DFT results

With r²SCAN+rVV10, we obtain for In4SbSe3 in I4/mmm an energy above the hull (EAH) of 63 meV/atom, an energy of cohesion of 3.16 eV atom⁻¹, a N(E_F) of 0.34 per eV per atom, an unrenormalized Sommerfeld coefficient γ_0 of 6.40 mJ/(mol K²), a ρ_calc of 6.69 g/cm^3 and a heat of formation with spin-orbit effects included of -0.475 eV atom⁻¹.
Calculations on CrB-type YGe with PET-OMAD-S (machine-learned potential) yield a lowest optical phonon frequency at Γ (imaginary shown as negative) of 99.90 cm^-1, an average linear thermal expansion coefficient at 300 K of 11.05 ppm/K, a mean Gruneisen parameter ⟨γ⟩ (300 K) of 1.484, a heat capacity at constant pressure (300 K) of 48.42 J/(mol K) and an entropy S at T = 298.15 K of 70.28 J/(mol K).
Calculations on TaSi in P2₁3, #198 with PET-OMAD-S (machine-learned potential) yield a lowest optical phonon frequency at Γ (imaginary shown as negative) of 109.6 cm^-1, an average linear thermal expansion coefficient at 300 K of 6.550 ppm/K, a mean Gruneisen parameter ⟨γ⟩ (300 K) of 1.539, a heat capacity at constant pressure (300 K) of 45.30 J/(mol K) and an entropy S at T = 298.15 K of 57.36 J/(mol K).
With PBEsol+DMFT, we obtain for a (001)-oriented film of VHf₄C₅ (t_film ≈ 11 Å, surface ∥ parent {100}_cubic) a γ of 6.74 mJ/(mol K²).
With r²SCAN+U, we obtain for AgFeC₂O₆ in R3̄, #148 a heat capacity C_v at 50 K of 31 J/(mol K), a heat capacity C_v at 100 K of 76 J/(mol K), a heat capacity C_v at 200 K of 128 J/(mol K), a heat capacity C_v at 298 K of 158 J/(mol K), a heat capacity C_v at 600 K of 208 J/(mol K) and a heat capacity C_v at 1000 K of 231 J/(mol K).
With PBEsol+DMFT, we obtain for Co2NiSi3P6 in C2 (at 8 GPa) a γ of 19.67 mJ/(mol K²).
With PBEsol+DMFT, we obtain for V₄N₃ in I4/mmm, #139 a γ of 16.198 mJ/(mol K²).
With r2SCAN, we obtain for Zn₅Rh₂Y₄ in P2/m, #10 an energy above the hull (EAH) of 131 meV/atom, an energy of cohesion of 3.64 eV atom⁻¹, a N(E_F) of 0.65 per eV per atom, an unrenormalized Sommerfeld coefficient γ_0 of 16.8 mJ/(mol K²) and a ρ_calc of 6.42 g/cm^3.
Calculations on the (010) surface of WMoGe4 in Cmmm (4.1 Å film) with PBEsol+DMFT yield a γ of 21.684 mJ/(mol K²).
Calculations on cerium diantimonide (CeSb₂) in Cmce, #64 with r²SCAN+rVV10 yield an energy above the hull (EAH) of 0.0 meV/atom, an energy of cohesion of 4.26 eV atom⁻¹, a N(E_F) of 0.57 per eV per atom, an unrenormalized Sommerfeld coefficient γ_0 of 3.99 mJ/(mol K²), a ρ_calc of 7.25 g/cm^3 and a heat of formation with spin-orbit effects included of -0.954 eV atom⁻¹. Experiment gives it a Sommerfeld coefficient of 50.1 mJ/(mol K²) (roughly).
Calculations on Pd₃La₂Ge in Fmmm, #69 with r2SCAN yield an energy above the hull (EAH) of 73 meV/atom, an energy of cohesion of 4.88 eV atom⁻¹, a N(E_F) of 0.70 per eV per atom, an unrenormalized Sommerfeld coefficient γ_0 of 9.84 mJ/(mol K²) and a ρ_calc of 8.12 g/cm^3.
Calculations on Sn₂Rh in Cmce, #64 with r2SCAN yield a heat capacity C_v at 50 K of 28.8 J/(mol K), a heat capacity C_v at 100 K of 56.1 J/(mol K), a heat capacity C_v at 200 K of 69.3 J/(mol K), a heat capacity C_v at 298 K of 72.3 J/(mol K), a heat capacity C_v at 600 K of 74.1 J/(mol K) and a heat capacity C_v at 1000 K of 74.7 J/(mol K).
Calculations on melt-quenched amorphous CoWB (atomic ratio Co:W:B = 56:13:31) with r2SCAN (remark: a learned potential made the glass) yield a vibrational entropy at 300 K of 2.79 k_B per atom and an E_ZPE of 56.2 meV/atom.
Calculations on NpCu₂O₄ in C2/m, #12 with r2SCAN yield an energy above the hull (EAH) of 127 meV/atom, an energy of cohesion of 5.25 eV atom⁻¹, a N(E_F) of 0.33 per eV per atom, an unrenormalized Sommerfeld coefficient γ_0 of 5.39 mJ/(mol K²), a ρ_calc of 7.92 g/cm^3 and a heat of formation with spin-orbit effects included of -1.923 eV atom⁻¹.
Calculations on Ni₉Co₇ in Pm3̄m, #221 with r2SCAN yield an energy above the hull (EAH) of 141 meV/atom, an energy of cohesion of 4.57 eV atom⁻¹, a N(E_F) of 1.02 per eV per atom, an unrenormalized Sommerfeld coefficient γ_0 of 38.4 mJ/(mol K²) and a ρ_calc of 8.92 g/cm^3.
Calculations on Al₂PtRu in P4/mmm, #123 with PBEsol+DMFT yield a γ of 1.508 mJ/(mol K²).
Calculations on AlZn₃La₂ in Fmmm, #69 with r2SCAN yield an energy above the hull (EAH) of 36 meV/atom, an energy of cohesion of 3.05 eV atom⁻¹, a N(E_F) of 0.74 per eV per atom, an unrenormalized Sommerfeld coefficient γ_0 of 10.44 mJ/(mol K²) and a ρ_calc of 5.86 g/cm^3.
With r2SCAN, we obtain for HgCu₂SiTe₂S₂ in C2, #5 a heat capacity C_v at 50 K of 75.2 J/(mol K), a heat capacity C_v at 100 K of 128.0 J/(mol K), a heat capacity C_v at 200 K of 170.4 J/(mol K), a heat capacity C_v at 298 K of 184.8 J/(mol K), a heat capacity C_v at 600 K of 195.2 J/(mol K) and a heat capacity C_v at 1000 K of 198.4 J/(mol K).
Calculations on ReTaSi in P6̄2m, #189 with r²SCAN+rVV10, harmonic, at constant volume yield a molar heat capacity at constant volume at 298 K (harmonic, r²SCAN) of 66.6 J/(mol K).
With r²SCAN+U, we obtain for TaCrCa₂O₆ in P2₁/c, #14 a heat capacity C_v at 50 K of 21 J/(mol K), a heat capacity C_v at 100 K of 74 J/(mol K), a heat capacity C_v at 200 K of 152 J/(mol K), a heat capacity C_v at 298 K of 192 J/(mol K), a heat capacity C_v at 600 K of 232 J/(mol K) and a heat capacity C_v at 1000 K of 243 J/(mol K).
Calculations on MnIr2Ga8 in C2/m with r2SCAN yield an energy above the hull (EAH) of 102 meV/atom, an energy of cohesion of 3.90 eV atom⁻¹, a N(E_F) of 0.24 per eV per atom, an unrenormalized Sommerfeld coefficient γ_0 of 6.2 mJ/(mol K²), a ρ_calc of 8.47 g/cm^3 and a heat of formation with spin-orbit effects included of -0.240 eV atom⁻¹.
With r2SCAN, we obtain for BiAlOsO6 in P312 an energy above the hull (EAH) of 32 meV/atom, an energy of cohesion of 5.20 eV atom⁻¹, a N(E_F) of 0.20 per eV per atom, an unrenormalized Sommerfeld coefficient γ_0 of 4.14 mJ/(mol K²), a ρ_calc of 7.95 g/cm^3 and a heat of formation with spin-orbit effects included of -1.701 eV atom⁻¹.
Calculations on NpTl₂CsBr₈ in P2/m, #10 with r²SCAN+rVV10 yield an energy above the hull (EAH) of 110 meV/atom, an energy of cohesion of 3.17 eV atom⁻¹, a N(E_F) of 0.24 per eV per atom, an unrenormalized Sommerfeld coefficient γ_0 of 6.7 mJ/(mol K²), a ρ_calc of 5.37 g/cm^3 and a heat of formation with spin-orbit effects included of -1.287 eV atom⁻¹.
With r²SCAN+rVV10, we obtain for MgHgZn2Se4 in I-42m a lattice vibrational entropy at 50 K of 53.6 J/(mol K), a lattice vibrational entropy at 100 K of 125.6 J/(mol K), a lattice vibrational entropy at 200 K of 235.2 J/(mol K), a lattice vibrational entropy at 298 K of 308.0 J/(mol K), a lattice vibrational entropy at 600 K of 444.0 J/(mol K) and a lattice vibrational entropy at 1000 K of 544.8 J/(mol K).
With r2SCAN, we obtain for Ga₃ZnCa₆ in P2₁/m, #11 an energy above the hull (EAH) of 70 meV/atom, an energy of cohesion of 2.59 eV atom⁻¹, a N(E_F) of 0.32 per eV per atom, an unrenormalized Sommerfeld coefficient γ_0 of 7.4 mJ/(mol K²) and a ρ_calc of 3.20 g/cm^3.
Calculations on Al₁₁Mg₁₈ in Cm, #8 with r2SCAN yield an energy above the hull (EAH) of 7 meV/atom, an energy of cohesion of 2.43 eV atom⁻¹, a N(E_F) of 0.30 per eV per atom, an unrenormalized Sommerfeld coefficient γ_0 of 20.6 mJ/(mol K²) and a ρ_calc of 2.11 g/cm^3.
Calculations on NbTaCaBaO₆ in F4̄3m, #216 ([001] axis strained by +3%, remaining dimensions unchanged) with PBEsol+DMFT yield a γ of 9.50 mJ/(mol K²).
With r2SCAN, we obtain for InZnPS in R3m, #160 a heat capacity C_v at 50 K of 28.0 J/(mol K), a heat capacity C_v at 100 K of 54.8 J/(mol K), a heat capacity C_v at 200 K of 81.6 J/(mol K), a heat capacity C_v at 298 K of 90.4 J/(mol K), a heat capacity C_v at 600 K of 97.2 J/(mol K) and a heat capacity C_v at 1000 K of 98.8 J/(mol K).
With r2SCAN, we obtain for La₉B₃C₆I₅ in Pmmn, #59 an energy above the hull (EAH) of 0.0 meV/atom, an energy of cohesion of 5.56 eV atom⁻¹, a N(E_F) of 0.43 per eV per atom, an unrenormalized Sommerfeld coefficient γ_0 of 23.5 mJ/(mol K²), a ρ_calc of 5.90 g/cm^3 and a heat of formation with spin-orbit effects included of -0.953 eV atom⁻¹.
Calculations on α-manganese tetrafluoride (MnF4) with r²SCAN+U yield a heat capacity C_v at 50 K of 15.5 J/(mol K), a heat capacity C_v at 100 K of 42.0 J/(mol K), a heat capacity C_v at 200 K of 78.0 J/(mol K), a heat capacity C_v at 298 K of 96.5 J/(mol K), a heat capacity C_v at 600 K of 116.0 J/(mol K) and a heat capacity C_v at 1000 K of 121.5 J/(mol K).
Calculations on AlGaZr₄ in P4/mcc, #124 with r2SCAN yield an energy above the hull (EAH) of 23 meV/atom, an energy of cohesion of 5.31 eV atom⁻¹, a N(E_F) of 0.86 per eV per atom, an unrenormalized Sommerfeld coefficient γ_0 of 12.18 mJ/(mol K²) and a ρ_calc of 6.18 g/cm^3.
Calculations on PdNiGe2 in P21/m with PBEsol+DMFT yield a γ of 3.728 mJ/(mol K²).